According to r2SCAN+rVV10, YInSe₃ (space group R3m) (at a temperature of 600 K) has a lattice thermal conductivity within one 100 nm grain (a) of 3.0 W/(m K), a lattice thermal conductivity within one 100 nm grain (b) of 3.0 W/(m K) and a lattice thermal conductivity within one 100 nm grain (c) of 0.56 W/(m K).
According to WC, Rb₂LaInO₄ (space group P2/m) has a calculated band gap of 1.7 eV.
According to r2SCAN, Ti₄S₅O (space group C2) has a bulk modulus of 86 GPa.
At the r2SCAN level, Sr₂AuAl₃ (space group Fmmm) shows a wavelength (dip in reflectance) of 470 nm and a reflectance (dip in reflectance) of 25 %.
At the HSE06 level, BaSr3Zn4Sn19 (space group R3) shows a calculated least direct gap of 0.25 eV.
According to HSE06, Y₂I₃ (space group C2/m) has a calculated least direct gap of 1.16 eV, a calculated band gap with spin-orbit coupling of 0.95 eV and a calculated least direct gap with spin-orbit coupling of 1.15 eV.
According to HSE06, SrCu₂GeSe₄ (space group Ama2) has a calculated band gap of 1.7 eV.
According to HSE06, a (100)-oriented BaPtNiAl₅ surface (space group Imm2) (8.2 Å thick) has a density of states within about 0.2 eV of the Fermi level of 0.472 states/eV per atom.
At the r2SCAN level, AlB2-type ZrB₂ (sheared by +2.25% between the [112̄0] and [11̄00] axes) shows a density of states within about 0.2 eV of the Fermi level of 0.098 states/eV per atom, an energy relative to the unstrained cell of 4.314 meV/atom and a shear stress of 5.964 GPa.
At the r2SCAN+U level, a (111)-oriented Y₂TiVO₆ surface (space group P2₁/c) (outermost layer 3 O, subsurface O) shows a surface energy of 1.4 J/m².
According to r2SCAN, Y3Pt2Sn4 (space group C2/m) has an electrons per atom (filled shells, Y 4d) of 2.0, a band centre from the Fermi level (filled shells, Y 4d) of -2.41 eV, an electrons per atom (filled shells, Pt 5d) of 9.1, a band centre from the Fermi level (filled shells, Pt 5d) of -3.47 eV, an electrons per atom (filled shells, Sn 5s) of 1.3 and a band centre from the Fermi level (filled shells, Sn 5s) of -7.96 eV.
At the BLYP level, 2H-Au shows a density of states within about 0.2 eV of the Fermi level of 0.298 states/eV per atom.
According to HSE06, a (101̄0)-oriented Cd₃S₂Te surface (space group P6₃mc) (7.4 Å thick) has a calculated band gap of 1.7 eV.
According to r2SCAN+rVV10, YCu₃Sb₂ (space group P3̄m1) (NM calculation) has a formation energy of -0.4 eV per atom.
According to r2SCAN, Ru₂Si on Si (111), with interfacial Cl has an interface energy of 0.06 J/m².
According to r2SCAN, V₆NiGa (space group Pm3̄) has a formation energy of -0.2 eV per atom.
At the r2SCAN level, In4GaP2Sb3 (space group R3m) (+2.4% biaxial strain in the (0001) plane, other dimensions held) shows a lowest optical phonon at the zone centre (negative if imaginary) of 29.52 cm⁻¹.
At the HSE06 level, Sc₂S (space group P6₃mc) shows a volume of 21 Å³ per atom.
As measured, AgAlO2 (Pna21) has an optical gap of 2.8 eV (give or take 0.1, at an unstated temperature, by diffuse reflectance, on a powder). According to r2SCAN0, AgAlO2 (space group P63/mmc) (+1% biaxial strain in the (0001) plane) has a calculated band gap of 3.9 eV.
At the revPBE level, CdCl2-type NiCl₂ (remark: it relaxed far from the starting structure) shows a magnetic moment of 0.7 μB per atom.
At the r2SCAN with HSE06 band edges level, a vacant Ga site (Va_Ga) in chalcopyrite CuGaSe₂ (in the growth limit that most favours this defect) (remark: further charges may be stable) shows a formation energy with Fermi level at valence band top (charge 0) of 2.49 eV, a formation energy with Fermi level at valence band top (charge -1) of 2.52 eV, a formation energy with Fermi level at valence band top (charge -2) of 2.85 eV and a formation energy with Fermi level at valence band top (charge -3) of 3.48 eV.
According to r2SCAN+rVV10, Y₅GaBi₂ (space group Pnma) has a quadrupole coupling size (Bi) of 118 MHz and a highest NQR line (Bi) of 19.0 MHz.
At the r2SCAN+rVV10 level, C15H18ClIN2O2Pt (space group P-1) shows a volume of 10 Å³ per atom.
Experiment gives Ag3AuSe2 (I4132) a volume of 20.52 Å³/atom (diffraction). According to PET-OMAD-S (machine-learned potential), Ag₃AuSe₂ (space group R32) has a volume of 21 Å³ per atom.
At the r2SCAN level, HfNiRhIr (space group Pmmm) shows an interband ε2 (3 eV) of 26 and an interband ε2 (5 eV) of 10.
According to MACE-MPA-0 (machine-learned potential), Fe₅Pt₃ (space group I4̄m2) (pressurized to 1.5 GPa) has a volume of 14 Å³ per atom.
According to r2SCAN, apatite-type Ba₂La₃Si₃O₁₂F has a rms displacement at 298 K (O, c) of 0.093 Å, a rms displacement at 298 K (O, perpendicular to c) of 0.097 Å, a rms displacement at 298 K (F, c) of 0.183 Å and a rms displacement at 298 K (F, perpendicular to c) of 0.095 Å.
According to r2SCAN, ThMn₂Ge₂ (space group I4/mmm) has a rms displacement at 298 K (Th, c) of 0.074 Å, a rms displacement at 298 K (Th, perpendicular to c) of 0.067 Å, a rms displacement at 298 K (Mn, c) of 0.079 Å, a rms displacement at 298 K (Mn, perpendicular to c) of 0.080 Å, a rms displacement at 298 K (Ge, c) of 0.080 Å and a rms displacement at 298 K (Ge, perpendicular to c) of 0.075 Å.
According to HSE06, RuCu₃Al₃ (space group R3m) (+2% strain along the [112̄0] axis, no transverse cell relaxation) has a calculated band gap of 0.0 eV.
At the r2SCAN level, La₃Ni₂PtZn₃ (space group P6̄2m) shows a width of hyperbolic range of 0.00 eV and a mean interband ε2 from 800 to 2500 nm of 44.
At the r2SCAN level, CuAuF₄ (space group P1̄) (at a temperature of 300 K) shows a lattice thermal conductivity (a) of 0.92 W/(m K), a lattice thermal conductivity (b) of 1.3 W/(m K) and a lattice thermal conductivity (c) of 2.0 W/(m K).
At the r2SCAN level, Fe4PtPd3 (space group C2/m) shows a magnetic moment of 1.7 μB per atom.